DFT results

At the a Pourbaix diagram (r²SCAN, with tabulated energies of ions and oxides) level, BiGa28Al3O48 (P1) (pH: 7) shows an aqueous decomposition free energy ΔG_pbx at 1.23 V and pH 7 of 0.03 eV per atom, a fraction of non-O, non-H atoms dissolved or released as gas at pH 7 and 1.23 V of 3 % and a volume ratio of oxygen-containing solid products to the parent phase at pH 7 and 1.23 V of 1.0. At the a Pourbaix diagram (r²SCAN+rVV10, with tabulated energies of ions and oxides) level, CaCdW2O8 (I-4) (pH: 7) shows an aqueous decomposition free energy ΔG_pbx at 1.23 V and pH 7 of 0.03 eV per atom, a fraction of non-O, non-H atoms dissolved or released as gas at pH 7 and 1.23 V of 50 % and a volume ratio of oxygen-containing solid products to the parent phase at pH 7 and 1.23 V of 0.5.